DFT results

[DFT-r2SCAN] layered perovskite MgRb2F4: volume per atom = 16.2 Å³ per atom
[r²SCAN+rVV10 shifted to the HSE06 gap] C13H12Br2N4OZn (P-1, triclinic): index of refraction at 33° to the b-axis for a wavelength of 589 nm = 1.65, index of refraction at 47° to the a-axis for a wavelength of 589 nm = 1.99, n at 589 nm along the indicatrix axis 27° from the crystallographic c axis = 2.80
[r²SCAN+rVV10] ScAsF8 (C2/m, monoclinic): volume per atom = 16.1 Å³ per atom
[DFT-r2SCAN] Sc2PtGe (scandium platinum germanide) (P21/m, monoclinic): number of 4p electrons per germanium atom in filled states = 3.4, Ge 4p-band center vs. EF (occupied states) = -2.66 eV
[BEEF-vdW] SnGe3Si6 (Imm2, orthorhombic), +3% equibiaxial strain in (100), other strain components zero: elastic strain energy = 21.37 meV per atom, mean biaxial stress (tension positive) = 4.769 GPa
[r²SCAN+rVV10] Mg2Cd2Te3Se (Cm), temperature: 300: max. principal κL (300 K, BTE, r2SCAN) = 4.52 W m-1 K-1, isotropic average of the lattice thermal conductivity tensor at room temperature without isotopic disorder (phonon Boltzmann equation, r2SCAN meta-GGA) = 4.04 W m-1 K-1, Γ_4ph/Γ_total of heat-carrying phonons at room temperature (r2SCAN, BTE) = 20.0 %, r2SCAN BTE mean free path Λ50 at 50% thermal conductivity accumulation at room temperature = 108.6 nm, phononic thermal conductivity κph parallel to the crystallographic a axis at room temperature from the BTE at the r2SCAN level = 3.39 W m-1 K-1, phonon thermal conductivity along b at room temperature from r²SCAN Boltzmann transport calculations = 4.52 W m-1 K-1
[DFT-r2SCAN] Mo3W2Cu5Sr10O30 (P-1, triclinic): minimum Mo–O interatomic distance = 1.91 angstrom, minimum W–O interatomic distance = 1.91 angstrom, minimum Cu–O interatomic distance = 1.95 angstrom, minimum Sr–O interatomic distance = 2.63 angstrom
[r²SCAN+rVV10] C12H22Au2Cl6F4P2 (C2/m, monoclinic): volume per atom = 12.1 Å³ per atom [experiment: volume = 12.70 Å³/atom (178 K, diffraction)]
[MS-B86bl] C49 ZrSi2, -3% [100] uniaxial strain: volume per atom = 16.5 Å³ per atom [experiment: unstrained ZrSi2 (Cmcm): volume = 16.79 Å³/atom (diffraction)]
[DFT-HSE06] WMoSi2C4 (P3m1), -1% uniaxial strain along [0001]: density of states N(E) averaged over approximately EF ± 0.2 eV = 0.274 states/eV per atom, elastic strain energy = 1.792 meV per atom, uniaxial stress (tension positive) = -4.670 GPa
[DFT-r2SCAN] HfMnO4 (P2/c) (remark: not the ground state): lattice parameter along the a axis = 4.746 angstrom, unit-cell edge length b = 5.204 angstrom, c-axis length = 5.007 angstrom
[N12] SrTeO4 (C2/c, monoclinic) (remark: doubtful): hole conductivity effective mass (directional harmonic mean) = 2.714 mₑ
[Boltzmann equation in PET-OMat, on a structure that the potential relaxed and DFT didn't] Ca2Fe2O5 (calcium iron oxide) (Pnma, orthorhombic), temperature: 300: MLIP-BTE fraction of phonon thermal conductivity arising from intermode tunneling at room temperature = 20.71 %, Γ_4ph/Γ_total of heat-carrying modes (300 K, BTE, ML potential) = 6.6 %, cutoff MFP giving half of the total lattice thermal conductivity at room temperature by the BTE with a machine-learned force field = 20.0 nm, κ_lat (a axis, 300 K, MLIP-BTE) = 2.98 W m-1 K-1, lattice thermal conductivity along the b axis at room temperature from the Boltzmann transport equation with a machine-learning potential = 3.92 W m-1 K-1, lattice thermal conductivity along the c axis at room temperature (BTE, MLIP) = 3.43 W m-1 K-1
[AM05] HfTi5Fe4Ni2 intermetallic (I4/mmm, tetragonal): density of states N(E) averaged over approximately EF ± 0.4 eV = 0.961 states/eV per atom
[DFT-r2SCAN] SmCo2Ge2 (I4/mmm): plasma frequency = 3.41 eV, RMS Fermi velocity = 3.70 ×10⁵ m/s, bulk resistivity × electron mean free path = 16.6 ×10⁻¹⁶ Ω m², min. plasma freq. = 3.09 eV, largest principal plasma frequency = 3.98 eV, resistivity scaling figure of merit ρλ for the best axis = 12.9 ×10⁻¹⁶ Ω m²
[DFT-r2SCAN] YRu2As2 (yttrium ruthenium arsenide) (I4/mmm, tetragonal): EFG tensor eigenvalue Vzz for As = 9.39 ×10²¹ V/m², η of the EFG at As = 0.00, As NQCC (absolute value) = 70.6 MHz, max. NQR freq. (As) = 35.3 MHz
[DFT-HSE06] SnTiHfBa3O9 (P3m1, trigonal): calculated electronic band gap = 4.57 eV
[DFT-r2SCAN] Ta3Cr intermetallic (P4/mmm, tetragonal): L* value = 77, a* value = 2, CIELAB b* (+ yellow, − blue) = 0.00, C* value in CIELAB color space = 2
[DFT-r2SCAN] PrP3O9 (C2221, orthorhombic): mean Bader effective charge QB of Pr = 2.43 e, mean Bader effective charge QB of P = 3.89 e, mean Bader effective charge QB of O = -1.57 e
[DFT-HSE06] IrCrTeO6 (P42nm, tetragonal): calculated electronic band gap = 1.81 eV
[DFT-PBEsol] LuBa2O3Br (P4/nmm, tetragonal) (remark: without LO-TO splitting): maximum zone-center phonon frequency (no LO-TO splitting) = 582 cm-1
[DFT-r2SCAN] Sr2VN3 (Cmcm): number of 3d electrons per vanadium atom in filled states = 3.2, occupied V 3d band centre relative to the VBM = -2.91 eV, number of 2p electrons per nitrogen atom in filled states = 4.4, occupied N 2p band centre relative to the VBM = -2.03 eV
[DFT-r2SCAN] Ru4CsSi2As2 (P4/mmm, tetragonal): mass density = 7.21 g/cm³, energy of cohesion = 4.99 eV/atom, D(EF) = 0.804 per eV per atom
[DFT-PBEsol] Cd3ZnS2Te2 (R3m): lowest optical phonon frequency at Γ (imaginary shown as negative) = 23.68 cm-1
[DFT-r2SCAN] VMn2As4 (vanadium manganese arsenide) (C2/m, monoclinic): minimum Mn–As interatomic distance = 2.45 angstrom, minimum V–As interatomic distance = 2.50 angstrom
[r²SCAN+rVV10 with HSE06 band edges] Sr2CaP2 (Ibam), Cr on Ca's site: emission bandwidth at room temperature for hole capture by a center of charge -1 = 0.34 eV
[r²SCAN with HSE06 band edges] Al2Mo3O12 (Pbcn), interstitial H: E(+1/0) - E_VBM = 3.85 eV, E_CBM - E(+1/0) = 1.44 eV, E(0/-1) - E_VBM = 4.78 eV, E_CBM - E(0/-1) = 0.50 eV
[r²SCAN+rVV10] LiHgBr3 (lithium mercury bromide) (Cmc21, orthorhombic): η of the EFG at Li = 0.82
[r²SCAN with HSE06 band edges] Ba3HfF10 (Cmcm), Ba on Hf's site: ZPL energy for electron capture by the -1 charge state = 6.83 eV, E_rel (e⁻ capture at q = -1) = 0.80 eV, avg. phonon energy (e⁻ capture at q = -1) = 39 meV, lower limit of the Huang-Rhys parameter for electron capture at q = -1 = 20.4, PL band maximum ħω_max for radiative capture of a CBM electron in charge state -1 = 6.03 eV
[DFT-HSE06] trigonal BaSi2 (P-3m1), +1.2% uniaxial strain along [0001]: lowest optical phonon frequency at Γ (imaginary shown as negative) = 136.2 cm-1
[rVV10] TaPt2Se6 (P-3m1), V substituting for Ta, 1 in 4: substitution energy E_sub = -0.14 eV
[DFT-r2SCAN] moganite-type AlPO4 (P2/c, monoclinic): root-mean-square displacement of oxygen atoms along a at 298 K = 0.111 angstrom, rms vibrational amplitude of O in the b direction at 298 K = 0.116 angstrom, u_rms of O along c at 298 K = 0.121 angstrom